monoclinic LiFe2F7 (space group #15) / PBE+U / density: 2.94 g/cm³
trigonal FeCoNi (space group #156), uniaxial strain ε = -2% along [0001] / DFT (LDA) / magnetic moment: 1.3 μB per atom; vs experimental value: unstrained Fe0.333Co0.333Ni0.333 (alloy, Fm-3m): saturation moment per atom 1.702 μB (5 K, SQUID magnetometry)
tetragonal LaTcRuSi2 (space group #119) / DFT-r2SCAN / volume: 18 Å³ per atom
tetragonal Na3AsS4 (space group #114) / DFT-PBEsol / static dielectric constant: 11
monoclinic SiO2 (space group #4) / r2SCAN+rVV10 (remark: without LO-TO splitting) / highest zone-center phonon: 1203 cm⁻¹; vs experimental value: SiO2 (P42/mnm): highest zone-centre phonon 966.2 cm⁻¹ (Raman)
rhombohedral Pb4AlSb3O13 (space group #160) / DFT-r2SCAN / magnetic moment: 0.0 μB per atom
Ti2BeGe2 (space group P4/mbm) / DFT-r2SCAN / density: 5.60 g/cm³ / energy above competing phases: 203 meV/atom / cohesive energy: 4.53 eV/atom / states at Fermi level: 0.57 per eV per atom
tetragonal Hg2SnCl4 (space group #87) / r2SCAN+rVV10 / magnetic moment: 0.0 μB per atom
rhombohedral BaPtF6 (space group #148) / DFT-HSE06 / calculated band gap: 4.9 eV
tetragonal Rb2CaSnPo4 (space group #121) / r2SCAN+rVV10 / bulk modulus: 17 GPa
CuMg2O3 (space group C2/c) / a study of an altermagnet's splitting in HSE06 (with r2SCAN's k-mesh correction) (remark: from a coarse k-mesh) / mean altermagnetic splitting in HSE06: 0.091 eV
monoclinic NaScAs2O7 (space group #5) / r2SCAN+rVV10 / density: 3.85 g/cm³ / energy above competing phases: -13 meV/atom / cohesive energy: 5.02 eV/atom
tetragonal AgIn3As2Te2 (space group #115) / r2SCAN+rVV10 / density: 5.80 g/cm³ / energy above competing phases: 10 meV/atom / cohesive energy: 3.11 eV/atom
NaCl-type LiI, under biaxial strain of +1.5% in the (001) plane, other dimensions fixed / PBE+D3 / hole mass (harmonic mean over directions): 0.863 m_e / energy relative to the unstrained cell: 1.939 meV/atom / mean in-plane stress, positive in tension: 0.748 GPa
tetragonal ordered Sc0.5In0.5N (space group #115), -1% biaxial strain parallel to (001) / rSCAN / electron effective mass: 0.28 electron masses
rhombohedral InGaO3 (space group #161), neutral Ga-on-In antisite (Ga_In), 40-atom supercell, elemental reference states / DFT-r2SCAN / formation energy: -0.3 eV
trigonal ordered Sn0.25Si0.75 (space group #156), under biaxial strain of +2% in the (0001) plane, other dimensions fixed / LAK / energy relative to the unstrained cell: 10.95 meV/atom / mean in-plane stress, positive in tension: 3.508 GPa
rhombohedral CoSnCl6 (space group #146), 2D form, 1L / rev-vdW-DF2 / cleavage energy: 0.2 J/m²
T2-MgAl2C2 / HSE06@PBE / calculated band gap: 2.5 eV
orthorhombic TiMoAl4 (space group #22) / DFT-PBE / magnetic moment: 0.2 μB per atom
trigonal ordered Cs0.25Rb0.5K0.25S (space group #156) / derived from G₀W₀@HSE06 / widening of HSE06's gap by G0W0: 1.54 eV
monoclinic Gd2NiSnO6 (space group #14) / DFT-r2SCAN / shear modulus: 71 GPa / Young's modulus: 188 GPa
orthorhombic Ba2Fe2O5 (space group #51) / r2SCAN+U / magnetic moment: 0.0 μB per atom
pretulite (ScPO4) / DFT-PBEsol / density: 3.703 g/cm³ / mean distance to the nearest neighbour: 1.646 Å / lattice constant a: 6.585 Å / lattice constant c: 5.787 Å / mean distance from Sc to its 8 nearest neighbours: 2.201 Å; vs experimental value: density 3.7 g/cm³ (tetragonal), a = 6.573, c = 5.792 Å (powder X-ray diffraction)